Simulation summary

Compound, Symmetry, System, Theory, Remark, Result, expt.
OsRa2NaO6, P-3m1, -, r²SCAN, -, formation energy from the elements -2.12 eV atom⁻¹, -
2H-MoSeS, P63mc, -, r²SCAN, -, formation energy from the elements -0.86 eV atom⁻¹, -
SnSi5, I-4m2, -, GGA-PBE, -, calculated electronic band gap 0.31 eV, -
S2Br2, Aea2, -, HSE06, -, calculated direct band gap 3.13 eV, -
WSrS4, I41/a, -, GGA-PBE, without LO-TO splitting, top zone-centre optical mode 464 cm^-1, -
LiKO, Cmce, -, r²SCAN, -, average volume per atom 14.5 Å^3/atom, -
Hf2NP, R-3m, -, RPBE, -, average volume per atom 15.0 Å^3/atom, -
Al4CuTi, I4/mmm, -, GGA-PBEsol, -, average volume per atom 18.2 Å^3/atom, -
ZrHf3S8, P-3m1, "nanosheet, 2 layers", PBE0@PBE, -, calculated electronic band gap 2.69 eV, -
ZnSr2N2, I4/mmm, -, rev-vdW-DF2, -, calculated electronic band gap 0.71 eV, -
MnWB2, Amm2, "double counting: fixed, kelvin: 600", "PBEsol+DMFT at 600 K with a fixed double counting, paramagnetic", -, "DMFT gap in the paramagnetic phase 0.0 eV; DMFT long-time local moment along one axis in the paramagnetic state, maximum over sites 1.8 Bohr magnetons; highest DMFT-calculated instantaneous local moment along the quantization axis 2.48 Bohr magnetons", -
Mo2Ta, I4/mmm, on the lattice of WMo2, GGA-PBE, -, DOS within ~0.2 eV of EF 0.432 states/eV per atom; average Fermi velocity 7.943 10⁵ m/s; Hill-averaged shear modulus GH 123.0 GPa; VRH-averaged elastic modulus E 321.8 GPa; c11 476.3 GPa; c12 180.4 GPa, -
Al, Fm-3m, -, MEAM (force field), -, longitudinal sound velocity vl (polycrystalline) 6.621 km s⁻¹; transverse sound velocity vt of the polycrystalline aggregate 3.293 km s⁻¹; Debye temperature ΘD from the average sound velocity 431.8 K, "longitudinal speed of sound = 6.42 km/s (polycrystal, 295 K), transverse speed of sound = 3.04 km/s (approximate), Debye temperature = 385 K (calorimetric, Debye fit near T = 0.3 theta)"
SrPt3B, Fd-3m, no spin, r²SCAN, -, formation energy from the elements -0.41 eV atom⁻¹, -
Cu5Li9Si5, I-4, -, GGA-PBEsol, -, density 3.69 g/cc; electronic density of states at the Fermi level N(EF) 0.29 per eV per atom, -
zinc-blende SiGe, F-43m, -0.8% biaxial strain in the (001) plane, GGA-PBEsol, doubtful, "lattice thermal conductivity at 300 K, averaged over x, y and z 104.7 W/m·K; κph(300 K) perpendicular to the c axis 103.0 W/m·K; lattice thermal conductivity in the c direction at 300 K 108.0 W/m·K; κl,avg (300 K, no isotope scattering) 140.9 W/m·K", -
CuLiO2, C2/m, -, DD-r2SCANH with spin-orbit coupling, -, DD-r²SCANH Eg(min. direct) − Eg(fundamental) 0.46 eV, -
Bi4I3Br, Cmc21, -, HSE06, -, calculated electronic band gap 1.28 eV, -
LuCrC2, Pnma, -, r²SCAN, -, average volume per atom 11.2 Å^3/atom, -
C15 TaV2, Fd-3m, -, r²SCAN, -, DOS within ~0.2 eV of EF 1.293 states/eV per atom, -
Pt2Si, I4/mmm, -, GGA-PBEsol, -, net magnetization 0.00 Bohr magnetons per atom, -
TlCuThSe3, Cmcm, -, "PET-MAD corrected by r2SCAN+rVV10, by classical dynamics", an upper limit, "log₁₀ D*_Cu (600 K, perfect crystal, value or upper limit) -8.26 log₁₀ of cm²/s; log₁₀ of the MD-simulated 600 K Cu ionic conductivity σ (defect-free lattice, DFT-corrected machine-learning potential, may be an upper limit) -4.00 S/cm", -
NbVO4H, P1, -, r2SCAN+rVV10, -, average volume per atom 9.9 Å^3/atom, -
BiB3O6, R3, -, r²SCAN, -, optical permittivity ε_opt 3.21; frequency of the lowest Γ-point optical mode 100 cm^-1; top of the phonon spectrum at Γ with the LO–TO correction applied 1491 cm^-1, "BiB3O6 (monoclinic, C2): electronic permittivity = 3.3 (single crystal, along c, 300 K, polarized IR reflectivity)"